SrGe2F6 (C2/c) / DFT-r2SCAN / electron effective mass along b 0.80 m_0 / effective electron mass at 17° to the a direction 1.2 m_0 / effective electron mass at 17° to the ab-plane normal 2.1 m_0
oxammite (C2H10N2O5), under 8 GPa / PET-MAD-S 1.6+D3(BJ) (machine-learned potential) / atomic volume 6 Å^3/atom; vs expt.: C2H10N2O5 (P21212) at ambient pressure: volume 8.12 Å³/atom (diffraction)
VRuIrGa (F-43m) / DFT-r2SCAN / calculated band gap in the presence of spin-orbit coupling 0.00 eV
LaYO3(001)/DyNiSb(110) stack / r²SCAN+rVV10 with HSE06 band edges (remark: 4f levels left out) / barrier height for holes going from LaYO3 to DyNiSb -2.83 eV / barrier height for electrons going from DyNiSb to LaYO3 3.09 eV
HfVCo4 (F-43m) / DFT-r2SCAN / V-projected spin moment magnitude from a calculation with spin-orbit coupling 1.60 Bohr magnetons / Co-projected spin moment magnitude from a calculation with spin-orbit coupling 1.54 Bohr magnetons / total spin moment M_spin with spin–orbit coupling (SOC) 7.15 μB per formula unit
Sr4Te2SeS (P2/m) / r²SCAN+rVV10 / electron density-of-states effective mass 0.82 m_0 / effective density of states in the conduction band at 300 K 1.9e+19 per cm³ / E_CB2 − E_CB1 0.01 eV / mh 0.73 m_0 / density of states effective mass of holes 1.0 m_0 / NV (300 K) 2.6e+19 per cm³
V8W3Al (R3m) / DFT-r2SCAN / ε2 at 3 eV excluding the intraband (Drude) term 23 / ε2 at 5 eV excluding the intraband (Drude) term 16
SnGe2Si (I-42d), holes / HSE06 + spin-orbit coupling / thermoelectric power (TEP) at 300 K with doping of 1e+18 per cubic centimetre 403 uV/K / thermoelectric power (TEP) at 300 K with doping of 1e+19 per cubic centimetre 219 uV/K / thermoelectric power (TEP) at 300 K with doping of 1e+20 per cubic centimetre 93 uV/K / thermoelectric power (TEP) at 300 K with doping of 1e+21 per cubic centimetre 31 uV/K
PbAs2O6 (P-31m), Mo replacing As (Mo_As) / DD-RSH-CAM / transition level ε(1+/0) measured from the VBM 1.68 eV / transition level ε(1+/0) measured down from the CBM 3.27 eV
CaO (quicklime), O vacancy (V_O) / r²SCAN with HSE06 band edges (remark: further charges may be stable) / transition level ε(2+/1+) measured from the VBM 2.12 eV / transition level ε(2+/1+) measured down from the CBM 3.19 eV / transition level ε(1+/0) measured from the VBM 3.92 eV / transition level ε(1+/0) measured down from the CBM 1.39 eV
quadruple perovskite CaCu3Mn4O12 (Im-3) / DFT-r2SCAN / spontaneous magnetization 0.57 T
K2CuFe2(SH)S3 (Aem2) / DFT-r2SCAN / mass per unit volume 3.23 g/cc / energy relative to competing phases 113 meV atom⁻¹ / atomization energy per atom 3.63 eV per atom